According to PBE+D3, tetragonal MnNi in P4/mmm (remark: in its own antiferromagnetic order) has a net magnetization of 0.00 μB per atom.
According to r2SCAN+rVV10, Ni2V2O7 in C2/c (remark: not the ground state) has a net magnetization of 0.36 μB per atom.
At the r2SCAN level, rhombohedral Lu<sub>3</sub>Hf<sub>2</sub>N<sub>5</sub> in R-3m shows a net magnetization of 0.00 μB per atom.
At the r2SCAN+U level, trirutile-type NiTa<sub>2</sub>O<sub>6</sub> shows a net magnetization of 0.00 μB per atom.
According to PBEsol, trigonal VPt<sub>2</sub>SSe<sub>5</sub> in P3m1 has a net magnetization of 0.14 μB per atom.
At the r2SCAN level, tetragonal VPd<sub>6</sub>In in P4/mmm shows a net magnetization of 0.15 μB per atom.
At the r2SCAN level, tetragonal Y<sub>5</sub>Mg<sub>4</sub>Ga in P4/mmm shows a net magnetization of 0.09 μB per atom.
At the PBEsol level, rhombohedral Ce<sub>15</sub>B<sub>8</sub>N<sub>25</sub> in R-3c shows a net magnetization of 0.00 μB per atom.
At the r2SCAN level, cubic YMg<sub>4</sub>Zr<sub>3</sub> in Im-3m (remark: the magnetic order is undecided) shows a net magnetization of 0.01 μB per atom.
According to r2SCAN, monoclinic Tl<sub>9</sub>GaTi<sub>3</sub>O<sub>12</sub> in P2<sub>1</sub> has a net magnetization of 0.00 μB per atom.
According to r2SCAN, monoclinic Bi<sub>5</sub>In<sub>2</sub>O<sub>12</sub> in C2/m (remark: the magnetic order is undecided) has a net magnetization of 0.05 μB per atom.
At the r2SCAN level, triclinic Ag<sub>2</sub>ZnAuF<sub>6</sub> in P-1 shows a net magnetization of 0.00 μB per atom.
According to r2SCAN, NaAu4In2 in I4/mmm has a net magnetization of 0.00 μB per atom.
At the r2SCAN level, tetragonal AgAlTe<sub>2</sub> in I-42d shows a net magnetization of 0.00 μB per atom.
At the r2SCAN level, cubic Pd<sub>6</sub>ScO<sub>8</sub> in Fm-3m shows a net magnetization of 0.00 μB per atom.
According to r2SCAN+SOC, tetragonal FeRhCu<sub>2</sub> in P4/mmm has a net magnetization of 1.04 μB per atom.
According to r2SCAN+rVV10, orthorhombic Ca<sub>4</sub>GaN in Cmcm has a net magnetization of 0.04 μB per atom.
According to r2SCAN, monoclinic NaGd<sub>2</sub>RuO<sub>6</sub> in P2<sub>1</sub>/c has a net magnetization of 0.00 μB per atom.
According to PBE0, tetragonal CsRb<sub>2</sub>IrO<sub>4</sub> in I-4m2 has a net magnetization of 0.25 μB per atom.
According to r2SCAN, cubic Ba<sub>2</sub>MgIrO<sub>6</sub> in Fm-3m has a net magnetization of 0.00 μB per atom.
According to r2SCAN, Fe2BiSbO8 in Immm (+2.4% uniaxial strain along [100], other dimensions held) has a net magnetization of 0.00 μB per atom.
At the BEEF-vdW level, tetragonal Fe<sub>3</sub>N<sub>2</sub> in I4/mmm (+1.5% uniaxial strain along [100]) (remark: not the ground state) shows a net magnetization of 0.00 μB per atom.
At the r2SCAN+U level, NiInO3 in R3c shows a net magnetization of 0.20 μB per atom.
According to HSE06, the (010) surface of FeCoPt2 in Cm (8.0 Å film) has a net magnetization of 1.57 μB per atom.
At the r2SCAN level, cubic GdNbRu<sub>2</sub> in Fm-3m shows a net magnetization of 1.75 μB per atom.
According to r2SCAN, orthorhombic YNiAl<sub>5</sub> in Cmcm has a net magnetization of 0.00 μB per atom.
According to r2SCAN, LuCo3B2 in P6/mmm has a net magnetization of 0.05 μB per atom.
At the r2SCAN+U level, Ca2CoRhO6 in P-1 shows a net magnetization of 0.00 μB per atom.
According to HSE06, pyrochlore Ca<sub>2</sub>Ru<sub>2</sub>O<sub>7</sub> has a net magnetization of 0.00 μB per atom.
At the r2SCAN+rVV10 level, monoclinic Rb<sub>2</sub>Pu<sub>2</sub>ZrTe<sub>6</sub> in C2/m shows a net magnetization of 0.00 μB per atom.
According to PBEsol, B35 FeGe (remark: in its own antiferromagnetic order) has a net magnetization of 0.00 μB per atom. In the lab, FeGe (cubic B20, P213) shows a saturation moment per atom of 0.5 μB.
According to PBEsol, trigonal Dy<sub>2</sub>O<sub>2</sub>Se in P-3m1 has a net magnetization of 2.00 μB per atom.